Within r²SCAN+U, SrLaFeSnO6 (space group Pc) (at 300 K) is found to have a median mean free path of heat carriers of 74 nm, a v_median of heat-carrying phonons of 3.2 km/s and a median lifetime of heat-carrying phonons of 14 ps. Within r²SCAN, Chinese blue (BaCuSi4O10) is found to have a modulus of rigidity (G) of 30.1 GPa, an elastic modulus (E) of 81.4 GPa, a Poisson's ratio (μ) of 0.35, a density of 3.47 g/cm³, a bulk modulus B of 87.3 GPa and a universal anisotropy factor AU of 0.91. Experimentally, it has a density of 3.57 g/cm³ (effenbergerite, measured specific gravity, natural mineral). Within r²SCAN, Sc3SnB (space group Pm-3m) is found to have a R(450 nm) of 50 %, a R(550 nm) of 45 %, a R(633 nm) of 46 % and a R(650 nm) of 47 %. BaCa2WN4 (space group Pbca) was studied in r²SCAN, where its EFG tensor eigenvalue Vzz for Ba equals 8.42 ×10²¹ V/m², its η of the EFG at Ba equals 0.99, its Ba quadrupolar coupling constant CQ (absolute value) equals 48.1 MHz, its position of the highest-frequency peak in the barium NQR spectrum equals 27.7 MHz, its EFG tensor eigenvalue Vzz for W equals 6.89 ×10²¹ V/m² and its η of the EFG at W equals 0.40. Within r²SCAN, K2Na2Gd4Nb2O13 (space group C2/c) is found to have a volume of 14.7 Å³/atom. Measurements on K2Na2Gd4Nb2O13 (C2/c) find a volume of 14.74 Å³/atom (294 K, diffraction). Ge2SiF8 (space group C2/m) was studied in r²SCAN+rVV10, where its formation energy from the elements equals -2.72 eV per atom. Within HSE06, the (100) aluminum orthovanadate surface (space group C2/m) (terminated by O over V, from the bulk band edges) is found to have an E_vac − E_VBM of 10.44 eV. Within r²SCAN+rVV10 with HSE06 band edges, a film of TaB2(10-11) (P6/mmm) on Al2O3(100) (C2/m) (remark: this method failed a lab check: a barrier's change between two metals on one substrate) is found to have an n-type Schottky barrier of 2.34 eV and a p-type Schottky barrier of 4.30 eV. GaAlN2 (space group I-42d) was studied in r²SCAN, where its B0 equals 203 GPa. Within r²SCAN, ordered TiGa0.2Al0.8 (space group P4/mmm) is found to have a net spin moment of 0.00 μB per atom. PdSeBr (space group C2/m) was studied in HSE06, where its calculated smallest valence-to-conduction band gap at the same k-point equals 2.007 eV. Within r²SCAN, the (010) Rh2InSn2 surface (space group Pmmn) is found to have an E_vac − EF of 4.53 eV. A S-for-F substitution (S_F) in rhombohedral samarium oxyfluoride was studied in r²SCAN with HSE06 band edges (remark: further charges may be stable), where its luminescence band width at 300 K for capture of an electron by the defect with charge 0 equals 0.66 eV. Within r²SCAN, ordered Sn0.5Ge2.5N4 (space group F-43m) (-0.8% biaxial strain in the (001) plane) is found to have a total energy per atom referenced to zero strain of 1.501 meV/atom and an avg. in-plane stress (+ = tension) of -2.901 GPa. Within PBEsol, neutral Au on the Pt site (Au_Pt) in Ba6Pt2Au (space group P-31m) (27-atom cell, from the pure elements) (remark: doubtful) is found to have an E_form of 0.47 eV. ordered Mg0.5Hg0.5Se (space group I-42d) (temperature: 300, grain: 20, mass of: Hg, mass: 65.4) was studied in Boltzmann equation in r²SCAN, with Hg's mass set to 65.4, where its relative coherence contribution to the lattice thermal conductivity at 300 K (BTE, r2SCAN, one element's mass changed) equals 9.89 %, its Γ_4ph/Γ_total of heat-carrying phonons at 300 K (r2SCAN, BTE, mass of one element changed) equals 35.8 %, its mean free path above which phonons carry half of the heat at 300 K (Boltzmann transport equation, r²SCAN, altered mass for one element) equals 17.1 nm, its BTE-calculated LTC along the a axis at 300 K using r2SCAN with one element assigned a different mass equals 1.33 W m-1 K-1, its b-axis lattice thermal conductivity at 300 K (BTE, r2SCAN) with the atomic mass of one element changed equals 1.33 W m-1 K-1 and its lattice thermal conductivity along the c axis at 300 K (BTE, r2SCAN, one element's mass modified) equals 1.49 W m-1 K-1.